Computed values

B2 O12 Sr3 Ti3 in P-62m, no. 189, spin-paired calculation
functional: DFT-r2SCAN
density ρ: 4.25 g/cm³
atomization energy per atom: 6.50 eV per atom

Ca1 Hf1 O6 Y2 in R3, no. 146
functional: DFT-HSE06
theoretical minimum direct band gap: 6.32 eV
density ρ: 5.91 g/cm³
E_hull (compound itself excluded from the hull): 50 meV atom⁻¹

Na2 Nb2 S3 Te1 in R3m, no. 160, temperature: 300
functional: Boltzmann equation in r2SCAN
r2SCAN BTE lattice thermal conductivity at 300 K, averaged over x, y and z: 7.90 W/mK

As1 Cs1 S1 Zr1 in R3m, no. 160
functional: DFT-HSE06
theoretical minimum direct band gap: 1.68 eV
density ρ: 5.02 g/cm³
E_hull (compound itself excluded from the hull): 117 meV atom⁻¹

Li1 Se2 Sm1 in P3m1, no. 156, temperature: 300, carriers: holes, doping: 19
functional: DFT-r2SCAN
deformation potential E_def of the valence band: 2.5 eV

S3 Sb2 in R-3m, no. 166, nanosheet, 3-layer slab
functional: r2SCAN+D4
cleavage energy Ecl: 0.25 J/m^2

crystal of GaSb grown at anion share 0.95 and a temperature of 700 °C, with beryllium doping of 10^20.7 per cm³
functional: HSE (33% exact exchange) defect energies in mass action
base-10 logarithm of the hole concentration per cm³: 20.49
common logarithm of the solubility per cubic centimeter: 20.18
dopant chemical potential relative to saturation: 0.254 eV

TaMn6Ir6 in Cmmm
functional: DFT-r2SCAN
density ρ: 14.93 g/cm³
atomization energy per atom: 5.88 eV per atom
total density of states (TDOS) at EF: 0.476 per eV per atom

B2 Cd3 O6 in C2/m, no. 12
functional: DFT-HSE06
theoretical minimum direct band gap: 3.35 eV

Ge1 Te1 Ti1 in P4/nmm, no. 129
functional: DFT-r2SCAN
r2SCAN electron-phonon resistivity at 300 K in the lowest-resistivity direction: 13.47 μΩ·cm
maximum-to-minimum directional resistivity ratio from the r²SCAN functional: 14.35
phonon-limited resistivity at 77 K from the Ziman formula (r2SCAN): 2.41 μΩ·cm
temperature coefficient of resistivity (TCR) due to electron-phonon scattering at 300 K, calculated with r2SCAN: 0.379 % per K
Drude momentum relaxation time at T = 300 K calculated with r²SCAN: 24.8 fs
r2SCAN plasma frequency: 3.18 eV

Cs2AgSbCl6 double perovskite, +3.6% (111) biaxial strain
functional: HSE06@PBE
theoretical min. direct gap: 3.182 eV

Ca1 F6 Rb2 Zn1 in P4/mmm, no. 123
functional: DFT-PBEsol
volume per atom: 15.8 Å3/atom

In4Te4SeS in P3m1
functional: r2SCAN+rVV10
remark: or more
mh* along the heaviest direction: 50 mₑ

KO3Cl phase II in R3m, no. 160, with the lattice vectors of KO3Br
functional: DFT-r2SCAN
theoretical min. direct gap: 5.555 eV
experiment: unstrained KO3Cl (P21/m): band gap = 8.0 eV (reflection and photoemission yield spectra)

kalsilite (KAlSiO4) in P6_3, no. 173, -1% (11-20) biaxial strain
functional: PET-OMAD-S (machine-learned potential)
strain energy Es: 1.428 meV atom⁻¹
avg. in-plane stress (+ = tension): -1.597 GPa

TlBiS2 in R-3m
functional: r2SCAN+rVV10
density ρ: 7.41 g/cm³
E_hull (compound itself excluded from the hull): -23 meV atom⁻¹
atomization energy per atom: 3.26 eV per atom

Au1 Zn1 in Pm-3m, no. 221, with the lattice vectors of CuZn
functional: revTPSS
N(E) within ~0.2 eV of EF: 0.198 states/eV per atom
Fermi velocity averaged over the Fermi surface: 15.95 10⁵ m/s

Ge1 O6 Sn1 Zn2 in R3, no. 146, -1.5% (10-10) biaxial strain
functional: SevenNet-0 (machine-learned potential)
strain energy Es: 4.415 meV atom⁻¹
avg. in-plane stress (+ = tension): -4.394 GPa

Mg6SbPN2 in I-42m
functional: DFT-HSE06
theoretical minimum direct band gap: 1.96 eV
theoretical band gap with SOC: 1.87 eV

KMoO2 in R-3m
functional: r2SCAN+U
maximum magnetic moment on an individual atom: 1.78 μB
magnetization: 0.00 T
E(lowest non-FM order) − E(FM): -61 meV per magnetic atom

Br5 Mn1 Mo1 in C2/m, no. 12
functional: r2SCAN+U+rVV10
density ρ: 4.30 g/cm³

Cu1 K2 Se3 Y1 in P2_1/m, no. 11
functional: DFT-HSE06
net magnetization: 0.00 μ_B/atom

Li1 O3 Sb1 in Pnna, no. 52
functional: DFT-r2SCAN
electron band mass: 0.44 mₑ

Ag6 Cu8 Ni1 Pt1 in Pm, no. 6
functional: SevenNet-l3i5 (machine-learned potential)
formation energy from the elements: 0.07 eV per atom

B4 MgSe
functional: DFT-PBE
volume per atom: 26.9 Å3/atom

Ta in Im-3m, no. 229, -0.5% (001) biaxial strain
functional: DFT-PBEsol
bulk resistivity at room temperature: 12.2 μΩ·cm
experiment: unstrained Ta (bcc, Im-3m): resistivity = 13.1 μΩ cm

Cl3 Lu1 in R-3, no. 148
functional: DFT-PBE
density ρ: 3.40 g/cm³
E_hull (compound itself excluded from the hull): -1095 meV atom⁻¹
atomization energy per atom: 4.40 eV per atom
experiment: Cl3 Lu1 (C2/m): density = 3.98 g/cm³

K2Ag4O3 in Imma
functional: DFT-r2SCAN
volume per atom: 20.9 Å3/atom

Ba1 O5 Sr4 in I4/m, no. 87
functional: DFT-r2SCAN
volume per atom: 18.0 Å3/atom

Ge1 Pt1 S1 in P2_13, no. 198
functional: DFT-HSE06
net magnetization: 0.00 μ_B/atom

As1 In1 O4 in Cmcm, no. 63
functional: r2SCAN+rVV10
electron band mass: 0.31 mₑ

C3H6S3 in Pmn2_1, no. 31
functional: r2SCAN+D4
formation energy from the elements: -0.06 eV per atom